Computed values

TiSnOF₄ in P4 by DFT-HSE06 → calculated minimum direct band gap 4.81 eV
ReI₂Cl₂ in Fdd2 by DFT-HSE06 → calculated minimum direct band gap 1.95 eV
Na₂Ba₃Po₂F₄ in I4/mmm by DFT-HSE06 → calculated minimum direct band gap 2.80 eV
(N₂S₃)(AsF₆)₂ in P1 by r2SCAN+D4 → calculated minimum direct band gap 2.72 eV
LaWN₃ (lanthanum tungsten nitride) in R3c by DFT-HSE06 → calculated minimum direct band gap 2.19 eV [expt.: smallest direct gap 2.2 eV (powder)]
YAl₃C₃ in R3m by DFT-r2SCAN → calculated minimum direct band gap 1.51 eV
α-tantalum oxyphosphate by r2SCAN+rVV10 → calculated minimum direct band gap 4.79 eV
CaPbF₆ (calcium hexafluoroplumbate) in Fm3̄m by DFT-HSE06 → calculated minimum direct band gap 6.04 eV